Experimental results

As measured, Fe (Im-3m, 2 atoms per cell, 298 K, diffraction) is found to have a unit cell volume of 24 Å³.
As measured, Ca3Ge2As4 (P21/c, 36 atoms per cell, diffraction) is found to have a unit cell volume of 879 Å³.
GdB6O9(OH)3 (R3c, hexagonal axes, 132 atoms per cell) was studied experimentally, and its unit cell volume equals 1270 Å³.
As measured, Na3AsS4 (P-421c, 16 atoms per cell, 298 K, powder XRD) is found to have a unit cell volume of 354 Å³.
Ni6Si2B (Fe2P type (C22), P-62m, Z = 1) was studied experimentally, and its unit cell volume equals 93 Å³.
Er6Zn23Ge (Fm-3m, 120 atoms per cell, single crystal, 295 K, single-crystal XRD) was studied experimentally, and its unit cell volume equals 2080 Å³.
As measured, WSi2 (tetragonal, I4/mmm, 6 atoms per cell) is found to have a unit cell volume of 81 Å³.
ZnH4N2O8 (P21/c, 30 atoms per cell, diffraction) was studied experimentally, and its unit cell volume equals 294 Å³.